Simulation summary

Within LDA, TaPd2Pt (space group I4/mmm) is found to have a bulk modulus B0 of 275 GPa. Within r2SCAN, monoclinic NbNaO2F2 (space group P2_1/c, #14) is found to have a bulk modulus B0 of 49 GPa. Within r2SCAN, tetragonal Al2AuNb (space group P4/mmm, #123) is found to have a bulk modulus B0 of 155 GPa. Within r2SCAN, monoclinic NbUCsO6 (space group P2_1/c, #14) is found to have a bulk modulus B0 of 34 GPa. MnCo3As4 (space group P2/m) was studied in r2SCAN, where its bulk modulus B0 equals 112 GPa. Within r2SCAN, tetragonal In2BeS4 (space group I-42m, #121) is found to have a bulk modulus B0 of 48 GPa. Sr4SSe3 (space group Cmmm) (on the lattice of Ba4SSe3) was studied in PET-OMAD-S (machine-learned potential), where its bulk modulus B0 equals 23 GPa. Within r2SCAN, orthorhombic Zr2NiLaN4 (space group Cmcm, #63) is found to have a bulk modulus B0 of 205 GPa. Within r2SCAN, monoclinic Al7Zn4Y3 (space group C2/m, #12) is found to have a bulk modulus B0 of 86 GPa. monoclinic Ti2ScN3 (space group C2/m, #12) was studied in r2SCAN, where its bulk modulus B0 equals 267 GPa. Within r2SCAN, cubic Co7Sc4Si6 (space group Im-3m, #229) is found to have a bulk modulus B0 of 159 GPa. monoclinic OsSe2Br12 (space group C2/m, #12) was studied in r²SCAN+rVV10, where its bulk modulus B0 equals 12 GPa. hexagonal Ir2Rb3H9 (space group P6_3/mmc, #194) was studied in r2SCAN, where its bulk modulus B0 equals 19 GPa. delafossite AlCuO2 (space group R-3m, #166) was studied in r2SCAN, where its bulk modulus B0 equals 188 GPa. When AlCuO2 (R-3m) is measured, the bulk modulus is 200 GPa (high-pressure X-ray diffraction). cubic V2TiO4 (space group Fd-3m, #227) was studied in r²SCAN+U, where its bulk modulus B0 equals 181 GPa. orthorhombic NiV4B4 (space group Immm, #71) was studied in PBEsol, where its bulk modulus B0 equals 276 GPa.